Experiment gives MnS (rock salt, Fm-3m, 8 atoms per cell, 299 K) a unit cell volume of 142 Å³.
Experiment gives Tl (hcp, P63/mmc, 2 atoms per cell, form stable below 230 C) a unit cell volume of 57 Å³.
Experiment gives UO3 (γ, I41/amd, 64 atoms per cell) a unit cell volume of 951 Å³.
Experiment gives LaNi3 (hexagonal, R-3m, hexagonal axes, Z = 9) a unit cell volume of 561 Å³.
Experiment gives Bi2P3Se9 (P-1, 56 atoms per cell, 293 K, diffraction) a unit cell volume of 1470 Å³.
Experiments find that GeH8C4O8 (P21/c, 42 atoms per cell, diffraction) has a unit cell volume of 387 Å³.
Experiments find that Mn2SnW (Fm-3m, 16 atoms per cell, diffraction) has a unit cell volume of 252 Å³.
Experiment gives NiH2O2 (P-3m1, 5 atoms per cell, 293 K, diffraction) a unit cell volume of 39 Å³.
Experiment gives YN (NaCl type, Fm-3m, 8 atoms per cell, 296 K) a unit cell volume of 116 Å³.
Experiment gives C (graphite, rhombohedral (β), R-3m, hexagonal axes, 6 atoms per cell) a unit cell volume of 53 Å³.
Experiment gives CuNd3SnSe7 (hexagonal, P63, Z = 2) a unit cell volume of 597 Å³.
Experiment gives ZnH24IrC20N8F6 (P42/n, 120 atoms per cell, 122 K, diffraction) a unit cell volume of 1260 Å³.
Experiments find that CuAlO2 (delafossite, R-3m, hexagonal axes, 12 atoms per cell, powder X-ray diffraction) has a unit cell volume of 119 Å³.
Experiments find that UAsTe (UGeTe type, I4/mmm, 12 atoms per cell, X-ray diffraction) has a unit cell volume of 298 Å³.
Experiment gives Ba2Eu3Mn2Cu2O12 (I4/mmm, 42 atoms per cell, diffraction) a unit cell volume of 532 Å³.
Experiment gives NiTe2 (CdI2 type, P-3m1, Z = 1, second preparation, X-ray powder diffraction) a unit cell volume of 69 Å³.
Experiment gives CsOsC3Cl3O3 (P21/c, 44 atoms per cell, diffraction) a unit cell volume of 1000 Å³.
Experiment gives Pd2As (β, Fe2P type (C22), P-62m, 9 atoms per cell, X-ray powder diffraction) a unit cell volume of 137 Å³.
Experiment gives ThNi2 (AlB2 type, P6/mmm, Z = 1) a unit cell volume of 52 Å³.
Experiments find that LuH18C3S3O18F9 (P63/m, Z = 2, diffraction) has a unit cell volume of 1180 Å³.
Experiments find that MnPbS2O8 (P43212, Z = 4, diffraction) has a unit cell volume of 627 Å³.
Experiments find that H6C2N3 (P21/c, Z = 4, 295 K, diffraction) has a unit cell volume of 348 Å³.
Experiment gives CrH10S2N4O8 (P-1, Z = 1, 100 K, diffraction) a unit cell volume of 218 Å³.
Experiment gives TbPtIn (P-62m, Z = 3, powder X-ray diffraction) a unit cell volume of 192 Å³.
Experiments find that Pb3O4 (P42/mbc, 28 atoms per cell) has a unit cell volume of 506 Å³.
Experiments find that Ba2Ge (Pnma, 12 atoms per cell, diffraction) has a unit cell volume of 461 Å³.
Experiments find that CoH18CSeN7Cl2 (C2/m, 120 atoms per cell, 293 K, diffraction) has a unit cell volume of 1190 Å³.
Experiment gives KSrScSi2O7 (P21/c, 48 atoms per cell, diffraction) a unit cell volume of 628 Å³.
Experiment gives C8H12CuN18O6 (P-1, Z = 1, 100 K, diffraction) a unit cell volume of 443 Å³.
Experiment gives SnSb4Te7 (P-3m1, 12 atoms per cell) a unit cell volume of 383 Å³.
Experiments find that (UOS)4LuS (I4/mmm, 28 atoms per cell) has a unit cell volume of 494 Å³.
Experiment gives BaB6 (cP7, Pm-3m, 7 atoms per cell) a unit cell volume of 78 Å³.